Simulation summary

With r²SCAN, we obtain for AlN2Ti4Zn (P-6m2, hexagonal) a resistivity from phonons at 300 K (in the basal plane) of 35.64 μΩ cm, a resistivity from phonons at 300 K (along c) of 86.78 μΩ cm, an electron-phonon coupling constant λ of 0.233 and an electrons' mean free path at 300 K of 6.888 nm.

With r²SCAN, we obtain for Ba2CuPtZn6 (R-3m, rhombohedral) a colour CIELAB (L*) of 80, a colour CIELAB (a*) of -1, a colour CIELAB (b*) of 13 and a colour CIELAB (C*) of 13.

With GGA-PBEsol, we obtain for CaCl2 (Fm-3m, cubic) a volume of 24.3 Å³/atom. In experiments on CaCl2 (Pnnm), the volume is 28.09 Å³/atom (diffraction).

Calculations on RaBi2F8 (C2/m) with r²SCAN shifted to the HSE06 gap yield a refractive index at long wavelengths of 1.74, an electronic permittivity of 3.04, a refractive index at 589 nm of 1.77, a birefringence at long wavelengths of 0.016, a birefringence at 589 nm of 0.016 and a Abbe number of 44.

Calculations on Al4Ba6O15Sc2 (P2/c, monoclinic) with r²SCAN yield a vibrational free energy (50 K) of 62 meV/atom, a vibrational free energy (100 K) of 60 meV/atom, a vibrational free energy (200 K) of 48 meV/atom, a vibrational free energy (298 K) of 29 meV/atom, a vibrational free energy (600 K) of -67 meV/atom and a vibrational free energy (1000 K) of -251 meV/atom.

With r²SCAN with HSE06 band edges, we obtain for a Mo dopant on an As site (Mo_As) in orthorhombic As2O5 (Wyckoff position 4a (0.12, 0.65, 0.9)) a zero phonon line (hole capture at charge 0) of 2.70 eV, a relaxation energy (hole capture at charge 0) of 0.91 eV, a mean phonon energy (hole capture at charge 0) of 91 meV, an emission peak if radiative (hole capture at charge 0) of 1.79 eV and an emission width at 300 K (hole capture at charge 0) of 0.70 eV.

Calculations on Ca3Ge4Ir4 (Immm, orthorhombic) with r²SCAN yield a volume of 19.6 Å³/atom.

Calculations on a Si dopant on a B site (Si_B) in BCsF4 (Pnma, orthorhombic) with r²SCAN with HSE06 band edges yield an emission width at 300 K (hole capture at charge 0) of 1.14 eV.

Calculations on Ba3Mg2Sb4 (C2/m) (at 600 K) with r²SCAN+rVV10 (remark: metallic, and in good metals electrons carry most of the heat; the lattice part leaves out scattering by electrons, so may be too high) yield a lattice thermal conductivity within one 100 nm grain (a) of 0.79 W/(m K), a lattice thermal conductivity within one 100 nm grain (b) of 0.99 W/(m K) and a lattice thermal conductivity within one 100 nm grain (c) of 0.77 W/(m K).

Calculations on ZnGeSe2 (R3m) with r²SCAN+rVV10 yield an electron density of states mass of 1.8 m_e, an effective density of conduction states at 300 K of 6e+19 per cm³, a distance to the next conduction band of 1.06 eV, a hole mass of 0.68 m_e, a hole density of states mass of 2.2 m_e and an effective density of valence states at 300 K of 8e+19 per cm³.

Calculations on B2CoIr5Mg2 (P4/mbm, tetragonal) with r²SCAN yield a shear modulus of 103 GPa and a Young's modulus of 271 GPa.

Calculations on Cs3Se6Sm2Tm (C2/m, monoclinic) with r²SCAN+rVV10 shifted to the HSE06 gap yield a refractive index at 589 nm (perpendicular to the ab plane) of 2.36, a refractive index at 589 nm (along b) of 2.47 and a refractive index at 589 nm (along a) of 2.47.